Calculated properties

Calculations on rock salt TaC (Fm-3m) with DFT (LDA) yield a density of states within about 0.2 eV of the Fermi level of 0.312 states/eV per atom, a mean Fermi velocity of 9.618 10⁵ m/s, a Drude plasma energy (mean over directions) of 8.328 eV and a resistivity times mean free path, ρλ (mean over directions) of 6.903 10⁻¹⁶ Ω m². Experimentally, TaC (Fm-3m) has a plasma energy of 7.9 eV (fit to optical phase data).